We ran HSE06 on Ta2O5 (space group C2/m, #12) ((100) in-plane biaxial strain of +2%) and found that its theoretical direct gap Eg,dir is 4.313 eV. When unstrained Ta2O5 (Amm2) is measured, the band gap is 4.0 eV (powder, diffuse reflectance).
We ran HSE06 on AgCu2SbTe4 (space group I-42m) (-0.75% biaxial strain in the (110) plane) (remark: doubtful) and found that its theoretical direct gap Eg,dir is 0.355 eV.
We ran HSEsol on C8H7BrO2Ru (space group P-1, #2) and found that its theoretical direct gap Eg,dir is 3.717 eV.
We ran TASK on wurtzite GaN (sheared by +4.5% between the [11-20] and [1-100] axes) and found that its theoretical direct gap Eg,dir is 2.854 eV. In the lab, unstrained GaN (P63mc) shows a band gap of 3.4 eV (bulk).
We ran TPSS on CaPbTe2 (space group P4/mmm, #123) and found that its theoretical direct gap Eg,dir is 1.146 eV.
When Li2O(001) surface (space group P42/mnm, #136) (4.6 Å thin film) is calculated with mTASK (remark: doubtful: the result may have an error that comes from the set-up or the analysis), the theoretical direct gap Eg,dir is 4.637 eV.
We ran TPSSh on Ba2CN2Cl2 (space group C2/m, #12) and found that its theoretical direct gap Eg,dir is 5.223 eV.
When zinc blende AlN (ε_biax = +2% in the (001) plane, all other strains zero) is calculated with optB88-vdW, the theoretical direct gap Eg,dir is 3.840 eV. In the lab, AlN (F-43m) shows a smallest direct gap of 5.93 eV (film, spectroscopic ellipsometry).
We ran HSE06 on Ge3Si3C2 (space group Pmm2, #25) (-3.6% [001] uniaxial strain) and found that its theoretical direct gap Eg,dir is 0.461 eV.
We ran r²SCAN+rVV10 on SnSe2 (space group R-3m) and found that its theoretical direct gap Eg,dir is 1.135 eV. In experiments on SnSe2 (P-3m1), the smallest direct gap is 1.62 eV (optical measurement).
When YIn3GaN5 (space group R3m, #160) is calculated with DD-r²SCANH, the theoretical direct gap Eg,dir is 1.346 eV.
When Mg2Al2Te4Se (space group P-3m1, #164) (-0.5% [1-100] uniaxial strain) is calculated with HSE06+D3, the theoretical direct gap Eg,dir is 1.738 eV, the strain energy per atom is 0.167 meV/atom and the axial stress under uniaxial loading (tensile positive) is -0.326 GPa.